Formula  Space group  Case  Theory  Remark  Result
TaRuSb(100) (F-43m) covered by TaN(11-20) (P-62m)  -  -  r²SCAN+rVV10  -  closest atomic contact across the interface 1.97 Å
PdAu2Zn7  P3m1  -  r2SCAN  -  real dielectric function ε1(633 nm) -19; dielectric loss factor ε″ at 633 nm wavelength 8.9
Ga4PAsSb2  P-4m2  lattice parameters set to In4PAsSb2 values  LDA  -  lowest zone-center optical phonon frequency (negative if imaginary) 47.41 cm⁻¹
Zr2NiAl  P21/m  -  r2SCAN  -  unscreened Drude ħω_p 2.99 eV; lowest bare plasma energy over all polarisations 2.18 eV; lowest plasmon energy ħω_pl 16.13 eV; solar absorptance αs (opaque) 44 %; daylight transmission at 10 nm thickness 23 %; hyperbolic bandwidth 0.00 eV
Sr3Pd2Bi4  C2/m  -  r²SCAN+rVV10  -  electric field gradient Vzz at Pd -7.53 ×10²¹ V/m²; ηQ(Pd) 0.53; absolute value of eQV_zz/h at the palladium nucleus 120 MHz; frequency of the uppermost Pd NQR line 34.3 MHz
Pd9PtZn2  P4/mmm  -  r2SCAN  -  elastic tensor component C11 222 GPa; elastic tensor component C12 170 GPa; elastic tensor component C13 161 GPa; elastic tensor component C33 220 GPa; elastic tensor component C44 71.5 GPa; elastic tensor component C66 76.0 GPa
InGa6Al  P4/mmm  -  r2SCAN  -  minimum gallium–aluminum bond distance d_min 2.83 Å; shortest Ga–Ga bond length 2.83 Å; minimum indium–gallium bond distance d_min 2.83 Å
Sc10Ge4N3  I4/mmm  -  r2SCAN  -  PDOS(EF) of scandium 3d orbitals per eV per atom of Sc 0.91; PDOS(EF) of germanium 4s orbitals per eV per atom of Ge 0.009; PDOS(EF) of germanium 4p orbitals per eV per atom of Ge 0.12; PDOS(EF) of nitrogen 2p orbitals per eV per atom of N 0.048
Sr3CuGa3  C2/m  -  r2SCAN  -  atomic volume 27.2 Å³ per atom
BaTcH9  P63/mmc  -  r2SCAN  -  absolute value of eQV_zz/h at the technetium nucleus 4.97 MHz; frequency of the uppermost Tc NQR line 0.828 MHz
LaAlBr6  P-1  -  an estimate of Ce³⁺'s light (r²SCAN+U ΔSCF and a learned potential's force constants)  -  estimated ΔE_Stokes(Ce³⁺) 0.13 eV; estimated PL linewidth of each Ce(III) doublet component at T = 300 K 137 meV
Na2PbHfSe4  P2/m  -  LDA  -  atomic volume 24.2 Å³ per atom
TlPdF6  P-1  -  r²SCAN shifted to the HSE06 gap  -  theoretical optical absorption onset relative to Eg 0.40 eV; E_onset (direct absorption, α = 10/μm) 3.03 eV; α_direct at λ = 589 nm 0.00 per μm; ideal solar conversion efficiency of a 0.5 micron thick PV cell without phonon-assisted absorption 9.1 %
Ca5In2Sb6  Pbam  (110) surface  HSE06, as a correction to r²SCAN+rVV10  about 1.0 eV more on a face of like energy  surface ionization energy (HSE06) 3.52 eV; surface HSE06 electron affinity 2.94 eV
Ba3Cu2O4Cl2  Pmma  -  HSE06  -  largest magnitude of the magnetisation integrated over one Cu-centred atomic sphere 0.67 Bohr magnetons; largest magnitude of the magnetisation integrated over one O-centred atomic sphere 0.18 Bohr magnetons
Y2ZnS4  Fd-3m  -  r2SCAN  -  electron polaron coupling constant α 0.990; electron polaron binding energy 39 meV; polaronic electron mass 0.32 m_0; Fröhlich coupling constant α for holes 1.81; hole polaron binding energy 72 meV; hole polaron effective mass 1.5 m_0
Cs2I3O8(IO3)  P63  -  r2SCAN  -  minimum iodine–oxygen bond distance d_min 1.79 Å; minimum cesium–oxygen bond distance d_min 3.18 Å
K2NaInP2  Ibam  -  r²SCAN+rVV10  -  electric field gradient Vzz at K -1.20 ×10²¹ V/m²; ηQ(K) 0.19; absolute value of eQV_zz/h at the potassium nucleus 1.75 MHz; frequency of the uppermost K NQR line 0.883 MHz; electric field gradient Vzz at Na 0.84 ×10²¹ V/m²; ηQ(Na) 0.22
Mg3Pd2Zn4  C2/m  -  r2SCAN  -  avg. Bader charge (Mg) 1.55 e; avg. Bader charge (Pd) -1.51 e; avg. Bader charge (Zn) -0.40 e
LaIrGa2Al4  P4/mmm  -  r2SCAN  -  DOS(EF) (with SOC) 0.29 per eV per atom
Ba3As2P4O16  C2/c  substitutional N impurity at the O site (N_O), site (0.16, 0.43, 0.34), multiplicity 8, Wyckoff letter f  r²SCAN with HSE06 band edges  -  E(0/+1) - E_VBM 1.46 eV; E_CBM - E(0/+1) 4.71 eV; E(-1/0) - E_VBM 1.83 eV; E_CBM - E(-1/0) 4.33 eV
Mg2Si(111) (Fm-3m) covered by SrZn2P2(0001) (P-3m1)  -  -  r²SCAN+rVV10  -  W_sep 0.99 J m⁻²; closest atomic contact across the interface 2.64 Å; interface dipole barrier 1.03 eV
Sc4PtAgAu2  R-3m  -  r2SCAN  -  reflectivity at 450 nm 27 %; reflectivity at 550 nm 39 %; reflectivity at 633 nm 53 %; reflectivity at 650 nm 55 %
RbTlRhCl6  P312  -  r²SCAN+rVV10 shifted to the HSE06 gap  -  n(0) 2.15; high-frequency dielectric constant 4.64; static electronic birefringence 0.201; birefringence (λ = 589 nm) 1.609; E_onset (direct absorption, α = 1/μm) 0.92 eV; theoretical optical absorption onset relative to Eg 0.07 eV